Computed values

Calculations on RbK₂Mn₂F₇ in #139 with r²SCAN+rVV10 (remark: not the ground state) yield a maximum spin magnetic moment on a single atom of 4.394 μ_B. Calculations on a neutral O self-interstitial in CuSO₄ in #112 (24-atom supercell) with GGA-PBEsol yield a maximum spin magnetic moment on a single atom of 0.614 μ_B. Calculations on Cu₂MnSiSe₄ in #121 (under biaxial strain of -0.8% in the (001) plane) with GGA-PBEsol yield a maximum spin magnetic moment on a single atom of 4.149 μ_B, an energy relative to the unstrained structure of 0.682 meV/atom and a mean biaxial stress (tension positive) of -0.654 GPa. With r²SCAN+rVV10, we obtain for LiLa₂FeO₆ in #148 (under biaxial strain of -3% in the (11-20) plane) (remark: not the ground state) a maximum spin magnetic moment on a single atom of 2.407 μ_B, an energy relative to the unstrained structure of 18.34 meV/atom and a mean biaxial stress (tension positive) of -9.465 GPa. Calculations on a nanosheet of Co₂TeO₃Cl₂ in #11 (1 layer thick) with N12 yield a maximum spin magnetic moment on a single atom of 2.439 μ_B. Calculations on MoSnTe₄ in #36 (using the ZrSnTe₄ cell parameters) with HSE yield a maximum spin magnetic moment on a single atom of 1.455 μ_B. Calculations on a (101)-oriented surface of Ba₃Ni₂O₆ in #139 (11.4-Å-thick slab) with HSE yield a maximum spin magnetic moment on a single atom of 1.875 μ_B. With HSEsol, we obtain for a (110)-oriented surface of Y₂NiF₈ in #12 (11.0-Å-thick slab) a maximum spin magnetic moment on a single atom of 1.786 μ_B. In the lab, Sr2CoO3Cl (P4/nmm) shows an ordered moment of 2.82 μB (for Co, at 3 K, by neutron diffraction, on a powder). Calculations on Sr₂CoO₃Cl in #129 (ferromagnetic configuration) with HSE (remark: doubtful: the run may have ended in a false, metastable or unconverged electronic or spin state) yield a maximum spin magnetic moment on a single atom of 2.345 μ_B. Calculations on CuAgSe₄O₁₀ in #2 with PBEsol+SOC yield a maximum spin magnetic moment on a single atom of 0.001 μ_B. Measurements on Cr2GaN (P63/mmc) find an ordered moment of 1.56 μB (for Cr, 6 K, neutron powder diffraction). Calculations on Cr₂GaN in #160 with GAM (remark: doubtful: differences from other cells or methods may come from unequal k-meshes, smearings or other settings) yield a maximum spin magnetic moment on a single atom of 1.954 μ_B. With r²SCAN, we obtain for a (010)-oriented surface of TiVO₄ in #11 (5.5-Å-thick slab) a maximum spin magnetic moment on a single atom of 0.866 μ_B. Calculations on HoSCl in #59 (under 8 GPa pressure) with rev-vdW-DF2 (remark: doubtful: the cells may be in different spin or electronic states, so their differences needn't come from the stated change) yield a maximum spin magnetic moment on a single atom of 3.741 μ_B. Calculations on NaLaVO₄ in #129 (uniaxial [001] strain of -0.75%) with TM (remark: not the ground state) yield a maximum spin magnetic moment on a single atom of 0.923 μ_B. With rVV10, we obtain for C₁₄H₁₄NiO₁₆ in #2 a maximum spin magnetic moment on a single atom of 1.634 μ_B. With r²SCAN, we obtain for U₂RuGa₈ in #123 ([001] axis strained by +2.4%, remaining dimensions unchanged) (remark: not the ground state; doubtful) a maximum spin magnetic moment on a single atom of 2.329 μ_B, an energy relative to the unstrained structure of 5.126 meV/atom and a uniaxial stress (+ tensile, − compressive) of 3.871 GPa. With LDA, we obtain for CsRbMn₂Br₆ in #187 (remark: not the ground state) a maximum spin magnetic moment on a single atom of 4.250 μ_B. With r²SCAN, we obtain for Mo substituting for In in hexagonal InGaO3 in P63/mmc (1 in 6) (remark: doubtful: two programs disagree under PBEsol) a maximum spin magnetic moment on a single atom of 2.502 μ_B. Calculations on PbVS3 in Cmc21 (spins ferromagnetic) with GGA-PBEsol yield a maximum spin magnetic moment on a single atom of 0.895 μ_B. With HSE, we obtain for MgMn₄SeTe₄ in #160 a maximum spin magnetic moment on a single atom of 4.567 μ_B. In experiments on Mn2O3 (Pbca), the ordered moment is 3.5 μB (for Mn, 2 K, neutron powder diffraction). Calculations on Mn2O3 in Ia-3 with MN15-L yield a maximum spin magnetic moment on a single atom of 4.201 μ_B. With WC, we obtain for V₆NiSi in #200 (remark: doubtful: the smearing may have much effect on the result) a maximum spin magnetic moment on a single atom of 0.000 μ_B. With r²SCAN, we obtain for neutral H at an interstitial site in Na₂RhF₆ in #162 (27-atom supercell) a maximum spin magnetic moment on a single atom of 0.613 μ_B. With OFR2, we obtain for RbTiBr3 in P63/mmc (-0.8% biaxial strain in the (11-20) plane) (remark: doubtful: the k-mesh, or the interpolation on it, may be too coarse) a maximum spin magnetic moment on a single atom of 1.073 μ_B.